* Pd8InGa2 (Immm, No. 71): r2SCAN optical reflectivity R at 450 nm 60 %, optical reflectivity R at 550 nm 63 %, optical reflectivity R at 633 nm 62 %, optical reflectivity R at 650 nm 61 %
* GaSiS3 (P-31m): ensemble Monte Carlo (on r2SCAN's valleys corrected by HSE06) (remark: with couplings borrowed from higher states) electron drift velocity reduction from E_peak to 2E_peak 11 %, maximum electron drift velocity 0.82 10⁷ cm/s, field strength at which the electron drift velocity rises to 90% of its maximum 230 kV/cm, MC-simulated electron mobility μ_n along the applied field 54 cm²/Vs, average energy per electron in an electric field of 100 kV/cm 0.051 eV, mean electron velocity over the first 50 nm of travel (E = 100 kV/cm) 0.43 10⁷ cm/s
* Y2ZrO5 (Cmcm), temperature: 300: HSE06 lattice part of the thermal conductivity parallel to c at 300 K (Boltzmann transport theory, HSE06 hybrid DFT) 14.18 W/(m·K)
* Y3Mg3Pt2Cu (P-62m, No. 189): r2SCAN (remark: metallic, and in good metals electrons carry most of the heat) electronic thermal conductivity LσT at 300 K (Wiedemann–Franz) 20 W/(m·K), Pugh's ratio B/G 3.06, longitudinal wave velocity 4.11 km/s, transverse acoustic velocity 1.96 km/s, average sound speed v_avg 2.21 km/s, characteristic Debye temperature Θ 238 K, minimum lattice contribution to the thermal conductivity 0.58 W/(m·K)
* BiCm3Sn4O14 (R-3m): r2SCAN principal EFG component V_zz at the Bi site -24.8 ×10²¹ V/m², EFG asymmetry parameter η at the Bi site 0.00, magnitude of e²qQ/h at the Bi site 253 MHz, highest nuclear quadrupole resonance frequency of bismuth 42.1 MHz
* TaW3 (Immm, No. 71): r2SCAN 1D u_rms(Ta) at 298 K 0.047 angstrom, 1D u_rms(W) at 298 K 0.047 angstrom
* ScPSe2S2 (P-1, No. 2): r2SCAN+rVV10 shifted to the HSE06 gap refractive index n for 589 nm light polarised at 33° to the c axis 2.56, refractive index n at 28° from [010] (λ = 589 nm) 2.68, refractive index at 589 nm in a direction 6° from the a axis 2.91
* HfSn2S6 (P-3m1, No. 164), on the lattice of HfSn2Se6: rev-vdW-DF2 frequency of the lowest Γ-point optical mode (negative values denote imaginary frequencies) -31.16 cm⁻¹
* η-Ti3N2, at 15 GPa: HSE06 frequency of the lowest Γ-point optical mode (negative values denote imaginary frequencies) 176.7 cm⁻¹
* BaPdP2 (Amm2, No. 38): r2SCAN+rVV10 optical reflectivity R at 450 nm 30 %, optical reflectivity R at 550 nm 35 %, optical reflectivity R at 633 nm 30 %, optical reflectivity R at 650 nm 28 %
* amorphous Al2O3-HfO2-BaO (30.2 mol% BaO and 25.8 mol% Al2O3, balance HfO2): r2SCAN+rVV10 (remark: a learned potential made the glass) density 5.874 g/cm³, Young's modulus E 86.066 GPa, average number of nearest neighbors per cation 5.585, average bond distance 2.223 angstrom, formation energy per atom -3.430 eV/atom
* chalcopyrite ZnGeP2 (I-42d, No. 122), temperature: 300, grain: 20: HSE06 lattice part of the thermal conductivity parallel to c at 300 K (Boltzmann transport theory, HSE06 hybrid DFT) 42.05 W/(m·K); vs measured: thermal conductivity 36 W/(m K) (along c, 300 K)